La3S4 (No. 220)
functional: r2SCAN+D4
lattice constant a: 8.726 Å
measured: a = 8.724 Å (single crystal, 300 K)

Fe3VZr2 (No. 166), W replacing Zr, sublattice concentration 1/8
functional: r²SCAN
remark: doubtful
lattice constant a: 5.059 Å
lattice constant c: 12.23 Å
mean distance from the doped site to its 16 nearest neighbours: 2.952 Å
change in volume per atom: -1.983 %

high-temperature V3O5 (C2/c), at 5 GPa
functional: r²SCAN
lattice constant a: 9.967 Å
lattice constant b: 4.945 Å
lattice constant c: 6.963 Å
density: 4.862 g/cm³
mean distance to the nearest neighbour: 1.891 Å
shortest distance from V to its first shell of neighbours: 1.816 Å
measured: V3O5 (P2/c) at ambient pressure: density 4.73 g/cm³

ordered Cd0.4Hg0.6Te (No. 119)
functional: PBEsol
lattice constant a: 4.620 Å
lattice constant c: 32.31 Å
density: 7.053 g/cm³
mean distance to the nearest neighbour: 2.817 Å

Y6As2Sb3Bi (No. 12), under biaxial strain of -1% in the (001) plane
functional: r²SCAN
lattice constant a: 18.61 Å
lattice constant b: 4.264 Å
lattice constant c: 8.698 Å
density: 6.207 g/cm³
mean distance to the nearest neighbour: 2.967 Å
shortest distance from As to its first shell of neighbours: 2.914 Å

TaCaO2N (No. 26)
functional: BLYP
lattice constant a: 7.905 Å
lattice constant b: 5.647 Å
lattice constant c: 5.789 Å

Ga2AlPSb2 (I-4m2), Se substituting for Sb, 1 in 10
functional: r²SCAN
lattice constant a: 4.184 Å
lattice constant c: 17.69 Å
mean distance from the doped site to its 4 nearest neighbours: 2.582 Å
change in volume per atom: -0.664 %

Ti3Cu4 (I4/mmm)
functional: r²SCAN
lattice constant a: 3.116 Å
lattice constant c: 19.82 Å
density: 6.866 g/cm³
mean distance to the nearest neighbour: 2.576 Å
shortest distance from Ti to its first shell of neighbours: 2.611 Å
longest distance from Ti to its first shell of neighbours: 3.145 Å
measured: a = 3.126 Å (Ti3Cu4 type)

Li2MgCdSb2 (P-4m2)
functional: r²SCAN
lattice constant a: 4.710 Å
lattice constant c: 6.650 Å
density: 4.436 g/cm³
mean distance to the nearest neighbour: 2.877 Å
mean distance from Sb to its 8 nearest neighbours: 2.883 Å

TiGeO4 (No. 119)
functional: HSE06
lattice constant a: 3.692 Å
lattice constant c: 9.614 Å
density: 4.675 g/cm³
mean distance to the nearest neighbour: 1.892 Å
shortest distance from Ge to its first shell of neighbours: 1.885 Å
longest distance from Ge to its first shell of neighbours: 1.890 Å

CoMoGe (No. 62)
functional: r²SCAN
lattice constant a: 6.130 Å
lattice constant c: 7.008 Å
density: 9.539 g/cm³
mean distance to the nearest neighbour: 2.392 Å
shortest distance from Mo to its first shell of neighbours: 2.571 Å
longest distance from Mo to its first shell of neighbours: 2.873 Å

Mg3CdZn2O6 (P3m1)
functional: PBEsol
lattice constant a: 3.303 Å
lattice constant c: 15.88 Å
density: 4.562 g/cm³
mean distance to the nearest neighbour: 1.988 Å

wurtz-stannite CdCu2SiS4, external pressure of 10 GPa
functional: r²SCAN
lattice constant a: 7.380 Å
lattice constant b: 6.180 Å
lattice constant c: 6.075 Å
density: 4.745 g/cm³
mean distance to the nearest neighbour: 2.169 Å
shortest distance from Cd to its first shell of neighbours: 2.457 Å
measured: CdCu2SiS4 (Pmn21): a = 7.609, b = 6.481, c = 6.249 Å (single crystal, 296 K, single-crystal XRD, on the paper's own axes); CdCu2SiS4 (orthorhombic, Pmn21) at ambient pressure: density 4.27 g/cm³ (X-ray density)

YLa3O (No. 221)
functional: r²SCAN
lattice constant a: 5.193 Å
density: 6.185 g/cm³
mean distance to the nearest neighbour: 2.812 Å
shortest distance from O to its first shell of neighbours: 2.597 Å
longest distance from O to its first shell of neighbours: 2.597 Å

SnCd2Cs2Te4 (No. 12), under uniaxial strain of -3% in the [100] direction
functional: r²SCAN
lattice constant a: 16.89 Å
lattice constant b: 4.746 Å
lattice constant c: 9.029 Å
density: 5.399 g/cm³
mean distance to the nearest neighbour: 3.106 Å
shortest distance from Te to its first shell of neighbours: 2.767 Å

Ga2AuPt (No. 164), Si replacing Ga, doped with 5.56% silicon
functional: r²SCAN
lattice constant a: 3.909 Å
lattice constant c: 5.388 Å
mean distance from the doped site to its 6 nearest neighbours: 2.519 Å
change in volume per atom: -0.344 %

Sc3CoGa3Ge2 (P-62m)
functional: r²SCAN
lattice constant a: 6.634 Å
lattice constant c: 3.941 Å
density: 6.061 g/cm³
mean distance to the nearest neighbour: 2.574 Å

CuMo (No. 123), vanadium replacing Mo, sublattice concentration 1/16
functional: r²SCAN
lattice constant a: 2.552 Å
lattice constant c: 4.137 Å
mean distance from the doped site to its 12 nearest neighbours: 2.664 Å
change in volume per atom: -0.595 %

SrB4O7 (No. 31)
functional: revPBE+D3
lattice constant a: 10.751 Å
lattice constant b: 4.445 Å
lattice constant c: 4.256 Å
measured: a = 10.711, b = 4.427, c = 4.235 Å (diffraction, on the paper's own axes)

Au4Cr (No. 12), under biaxial strain of +1.5% in the (001) plane
functional: PBEsol
lattice constant a: 9.201 Å
lattice constant b: 4.037 Å
lattice constant c: 6.408 Å
density: 16.76 g/cm³
mean distance to the nearest neighbour: 2.827 Å
shortest distance from Cr to its first shell of neighbours: 2.831 Å

InHg2AgSe4 (No. 121), under biaxial strain of -3% in the (001) plane
functional: r²SCAN
lattice constant a: 5.983 Å
lattice constant c: 12.66 Å
density: 6.885 g/cm³
mean distance to the nearest neighbour: 2.624 Å
shortest distance from Ag to its first shell of neighbours: 2.624 Å
longest distance from Ag to its first shell of neighbours: 2.624 Å

InB2N3 (No. 176)
functional: r2SCAN+rVV10
lattice constant a: 4.880 Å
lattice constant c: 6.377 Å
density: 4.507 g/cm³
mean distance to the nearest neighbour: 1.560 Å
shortest distance from N to its first shell of neighbours: 1.466 Å
longest distance from N to its first shell of neighbours: 1.469 Å